Computed values

We ran DFT-r2SCAN on rhombohedral HfMgLa2O6 (space group R-3, #148) and found that its field gradient Vzz (O) is 2.28 ×10²¹ V/m², its field gradient's asymmetry (O) is 0.49, its quadrupole coupling size (O) is 1.41 MHz and its highest NQR line (O) is 0.405 MHz.
We ran r2SCAN+U on monoclinic HfCoCa2O6 (space group P21/c, #14) (remark: without LO-TO splitting) and found that its highest zone-center phonon frequency is 775 cm⁻¹.
We ran DFT-r2SCAN on the (001) L10 PtV surface (top layer half a layer of Pt, then V) and found that its work function is 4.49 eV.
We ran r2SCAN+rVV10 with HSE06 band edges on Ba2ZrS4(001) contacted by Rh(111) (remark: this method failed a lab check: a barrier's change between two metals on one substrate) and found that its electron barrier is -0.86 eV and its hole barrier is 2.22 eV.
We ran DFT-r2SCAN on triclinic WIn2O3 (space group P-1, #2) and found that its formation energy is -1.51 eV per atom.
When RaH2 (space group P63/mmc) is calculated with DFT-HSE06, the calculated least direct gap is 3.89 eV, the calculated band gap with spin-orbit coupling is 2.79 eV and the calculated least direct gap with spin-orbit coupling is 3.59 eV.
We ran r2SCAN+SOC on rhombohedral AlGa3BSb5 (space group R3m, #160) ((0001) biaxial strain, ε = +3%) and found that its density of states within about 0.2 eV of the Fermi level is 0.033 states/eV per atom, its energy relative to the unstrained cell is 18.19 meV/atom and its mean in-plane stress, positive in tension is 3.435 GPa.
When tetragonal PtMo (space group P4/mmm, #123) is calculated with DFT-PBEsol (remark: without LO-TO splitting), the highest zone-center phonon frequency is 189 cm⁻¹.
When cubic TiNi4GeO8 (space group F-43m, #216) is calculated with r2SCAN+U, the rms displacement along one axis at 298 K (Ni) is 0.063 Å, the rms displacement along one axis at 298 K (Ti) is 0.059 Å, the rms displacement along one axis at 298 K (Ge) is 0.056 Å and the rms displacement along one axis at 298 K (O) is 0.071 Å.
We ran r2SCAN+U+rVV10 on tetragonal MnRb2Cl5 (space group I4mm, #107) and found that its mean electron effective mass is 3.70 electron masses.
We ran r2SCAN+rVV10 on rhombohedral CaTlSeBr (space group R3m, #160) and found that its energy above hull is 33 meV/atom, its cohesive energy is 3.80 eV/atom, its density is 5.43 g/cm³ and its formation energy with spin-orbit coupling is -1.578 eV/atom.
When cubic K6OTe2 (space group Fm-3m, #225) is calculated with DFT-PBEsol (remark: without LO-TO splitting), the highest zone-center phonon frequency is 331 cm⁻¹.
When Ge–Se–S glass (20 at.% Ge, 71 at.% Se and 9 at.% S) is calculated with r2SCAN+rVV10 (remark: a learned potential made the glass), the density is 4.00 g/cm³.
We ran DFT-r2SCAN on orthorhombic In3AgY2 (space group Fmmm, #69) and found that its electrons per atom (filled shells, Y 4d) is 2.1, its band centre from the Fermi level (filled shells, Y 4d) is -1.98 eV, its electrons per atom (filled shells, Ag 4d) is 9.7, its band centre from the Fermi level (filled shells, Ag 4d) is -5.14 eV, its electrons per atom (filled shells, In 5s) is 1.1 and its band centre from the Fermi level (filled shells, In 5s) is -6.16 eV.
We ran HSE06 with spin–orbit coupling on In0.8125Ga0.1875As0.1875P0.8125/In0.6875Al0.3125As0.6875P0.3125 on InP(001) and found that its electron barrier from the first layer into the second is 0.167 eV, its hole barrier from the first layer into the second is -0.052 eV, its calculated first layer's gap is 1.194 eV and its calculated second layer's gap is 1.308 eV.
When monoclinic La2NSeF (space group C2/m, #12) is calculated with DFT-r2SCAN, the elastic constant (C44) is 48.3 GPa, the elastic constant (C55) is 28.0 GPa, the elastic constant (C66) is 12.9 GPa, the elastic constant (C15) is 10.1 GPa, the elastic constant (C25) is 5.0 GPa and the elastic constant (C35) is 5.6 GPa.
In experiments on SrO2 (I4/mmm), the volume is 13.76 Å³/atom (diffraction). We ran DFT-r2SCAN on orthorhombic SrO2 (space group Immm, #71) and found that its volume is 15.3 Å³ per atom.
We ran DFT-r2SCAN on cubic Zn4Se3S (space group P-43m, #215) (remark: signs depend on the cell's orientation) and found that its second-harmonic coefficient (d14) is -18.7 pm/V.
When cubic SnCuPt6 (space group Fm-3m, #225) is calculated with DFT-r2SCAN, the states at the Fermi level per eV per atom of its element (Pt 5d) is 0.91, the states at the Fermi level per eV per atom of its element (Cu 3d) is 0.43, the states at the Fermi level per eV per atom of its element (Sn 5s) is 0.068 and the states at the Fermi level per eV per atom of its element (Sn 5p) is 0.024.
We ran DFT-r2SCAN on AgAuIn4 (space group P4/mmm) and found that its reflectance (450 nm) is 83 %, its reflectance (550 nm) is 82 %, its reflectance (633 nm) is 76 % and its reflectance (650 nm) is 74 %.
We ran DFT-r2SCAN on Y2RuB10 (space group Pbam) and found that its elastic constant (C44) is 65.2 GPa, its elastic constant (C55) is 59.4 GPa and its elastic constant (C66) is 218 GPa.
We ran DFT-r2SCAN on trigonal Mo2Ti6Zr (space group P-3m1, #164) and found that its unscreened plasma energy of free electrons is 2.91 eV, its least unscreened plasma energy over polarisations is 2.26 eV, its lowest plasmon is 9.75 eV, its plasmonic quality −ε1/ε2 at 633 nm is 0.22, its sunlight absorbed by an opaque piece is 37 % and its daylight through a 10 nm film is 24 %.
When tetragonal FeMo4V5 (space group P4/mmm, #123) is calculated with DFT-r2SCAN, the plasma frequency is 5.13 eV, the rms Fermi velocity is 5.05 ×10⁵ m/s, the resistivity times mean free path is 10.3 ×10⁻¹⁶ Ω m², the lowest plasma frequency is 3.02 eV, the highest plasma frequency is 5.91 eV and the resistivity times mean free path along best axis is 7.84 ×10⁻¹⁶ Ω m².
We ran DFT-r2SCAN on tetragonal Ag3Mg2La (space group P4/mmm, #123) and found that its colour CIELAB (L*) is 87, its colour CIELAB (a*) is -2, its colour CIELAB (b*) is 3 and its colour CIELAB (C*) is 3.
We ran DFT-HSE06 on substitutional Mg on the Zr site next to substitutional Nb on the Zr site in monoclinic ZrO2 (space group P21/c, #14) (remark: the host may rearrange around Mg_Zr–Nb_Zr(+1)) and found that its metastable transition level above valence band (+1/0) is 1.44 eV and its metastable transition level below conduction band (+1/0) is 3.76 eV.
When monoclinic Pr4Na2O2Cl9 (space group P21/m, #11) is calculated with DFT-HSE06 (remark: 4f levels left out), the calculated least direct gap is 1.31 eV.
We ran r2SCAN with HSE06 band edges on a missing S atom in orthorhombic NbCuS3 (space group Pnma, #62) (Wyckoff 4c, x = 0.42, y = 0.25, z = 0.67) (remark: further charges may be stable) and found that its transition level above valence band (+2/+1) is 0.78 eV, its transition level below conduction band (+2/+1) is 0.23 eV, its transition level above valence band (+1/0) is 0.96 eV and its transition level below conduction band (+1/0) is 0.06 eV.
We ran DFT-PBEsol on rhombohedral Al2ZnGeO6 (space group R3, #146) and found that its lowest optical phonon at the zone centre (negative if imaginary) is 131.0 cm⁻¹, its mean electronic relative permittivity is 3.878, its long-wavelength refractive index (mean over directions) is 1.969 and its birefringence (extraordinary less ordinary index) is -0.031.
We ran r2SCAN with HSE06 band edges on interstitial O in hexagonal Al2CuAgO4 (space group P-6m2, #187) (defect formation energy minimized over growth conditions) and found that its formation energy with Fermi level in mid gap is 3.95 eV.
When rhombohedral Co7Mn2Y3 (space group R-3m, #166) is calculated with DFT-r2SCAN (remark: metallic, and in good metals electrons carry most of the heat), the bulk over shear modulus is 3.25, the longitudinal sound speed is 4.81 km/s, the transverse sound speed is 2.25 km/s, the mean sound speed is 2.53 km/s, the Debye temperature is 304 K and the minimum lattice thermal conductivity is 0.84 W/(m K).
We ran r2SCAN+U on hexagonal Mn4Sr3BaO12 (space group P-6m2, #187) and found that its energy above hull is 15 meV/atom and its density is 5.64 g/cm³.
When LiNbO3-type SnMgO3 is calculated with DFT-r2SCAN, the density is 5.70 g/cm³ and the cohesive energy is 5.01 eV/atom.